Cs1 F4 Mn1 (space group I4/mcm) / DFT-PBE / largest local moment 3.06 Bohr magnetons / saturation magnetic polarisation Js 0.00 T / ferromagnetic stabilization energy relative to the lowest competing magnetic order -7 meV per magnetic atom; vs experimental value: Cs1 F4 Mn1 (P4/n): ordered moment = 4 μB (for Mn, 2.2 K, neutron powder diffraction)
Mo1 Zr1 (space group Pm-3m) / DFT-PBEsol / density of electronic states g(E) within roughly 0.2 eV on either side of the Fermi level 1.659 states/eV per atom / Fermi-surface average of vF 4.656 10⁵ m/s / polarization-averaged intraband plasma energy 8.666 eV / mean ρ0 × λ over crystal directions 3.896 10⁻¹⁶ Ω m²
Al2 Ga1 N4 Sc1 (space group P4mm), +2% [001] uniaxial strain / PBE0 / computed bandgap energy 2.6 eV
Zn4TeBr6 (space group F-43m) / DFT (r2SCAN) / formation energy -1.0 eV/atom
Na2 Pd1 Sn2 (space group I41/amd) / DFT (r2SCAN) / solar absorptance of a flat surface 38 % / plasmonic quality factor −ε1/ε2 at 633 nm 0.33 / power reflection coefficient at 633 nm 47 % / visible light transmittance of a film 10 nm thick 41 % / reflectance difference between polarizations at 633 nm 19 points / ωp,mid/ωp,max (principal values) 1
Au3 Cs1 S2 (space group P-3m1) / PET-OMAD-S (machine-learned potential) / formation energy -0.4 eV/atom
cubic boron arsenide (space group F-43m), biaxial ε∥ = +2.25%, (001) plane / hybrid DFT (HSE06) / computed bandgap energy 1.4 eV; vs experimental value: unstrained BAs (cubic (zinc blende), F-43m): band gap = 1.82 eV (single crystal, 300 K, UV-visible absorption)
Ca3N (space group P63/mcm) / DFT (r2SCAN) / density 1.89 g/cm3 / formation energy ΔEcp relative to the most competing phases 26 meV per atom / cohesive energy of the solid 3.41 eV/atom / DOS at EF 0.46 per eV per atom
ordered AlAs0.125P0.875 (space group P3m1) / GFN1-xTB (tight binding) / polycrystalline longitudinal elastic wave velocity vl 6.912 km s⁻¹ / shear sound speed (polycrystalline) 3.843 km s⁻¹ / θD from the mean sound velocity 458.6 K
Bi2 Sb2 Se3 Te3 (space group C2/m), sheet, layer count 2 / r2SCAN+D4 (remark: doubtful: it includes the strain energy of another functional's geometry) / energy of cleavage 0.2 J/m^2
K1 La1 Na1 Nb1 O5 (space group P4/nmm) / r2SCAN+rVV10 / V/N 15 Å3/atom; vs experimental value: volume = 15.55 Å³/atom (diffraction)
O12 Rb4 Sb1 Ta3 (space group R3m) / r2SCAN, of the electrons alone, at long wavelengths / optical index n 2.168 / double refraction 0.007
Cu3 Mn1 Na4 O12 (space group P1) / DFT (r2SCAN) / V/N 14 Å3/atom
spinel MgRh2O4 / DFT (r2SCAN) / density 6.26 g/cm3 / formation energy ΔEcp relative to the most competing phases -8 meV per atom / cohesive energy of the solid 4.92 eV/atom
Hg1 O2 Sr1 (space group P2/c) / DFT (r2SCAN) / magnetic moment per atom 0.0 Bohr magnetons per atom
B2 CoAl (space group Pm-3m), +0.75% uniaxial strain along [110] / EAM (force field) / V/N 11 Å3/atom
RbMn2Zn2As3 (space group P4mm) / hybrid DFT (HSE06) / computed Eg^dir 0.97 eV / density 4.86 g/cm3
C1 Hf2 O1 (space group P-3m1) / DFT (r2SCAN) (remark: without LO-TO splitting) / maximum zone-center phonon frequency (no LO-TO splitting) 633 1/cm
KGe2N3 (space group Cmc21) / a calculation of effective masses (r2SCAN on HSE06's structure, without spin-orbit coupling) / r2SCAN-calculated average mh* 1.55 m0 / m*_DOS,e 0.26 m0 / electron effective mass in the lightest direction 0.25 m0 / electron effective mass in the heaviest direction 0.29 m0 / interband spacing to the next-higher band at the electron band edge 1.89 eV / hole density-of-states effective mass 2.69 m0
rock-salt NaCl (space group Fm-3m), at 4 GPa / GW (G0W0@PBEsol) / computed min. direct gap 8.490 eV; vs experimental value: NaCl (Fm-3m) at ambient pressure: band gap = 8.5 eV
Al2BP3 (space group I-4m2), +1% uniaxial strain along [100] / DFT-PBEsol / CBM effective mass 0.33 m0
Cu1 Ga2 Zr1 (space group P4/mmm) / DFT (r2SCAN) / formation energy -0.5 eV/atom
As1 Ni1 P1 (space group Pmn21) / DFT (r2SCAN) / density 6.08 g/cm3 / cohesive energy of the solid 3.97 eV/atom / DOS at EF 0.317 per eV per atom
B3 C2 Ni2 Ti2 (space group I4/mmm) / DFT-PBE / density 5.06 g/cm3 / formation energy ΔEcp relative to the most competing phases 299 meV per atom / cohesive energy of the solid 6.42 eV/atom / DOS at EF 0.51 per eV per atom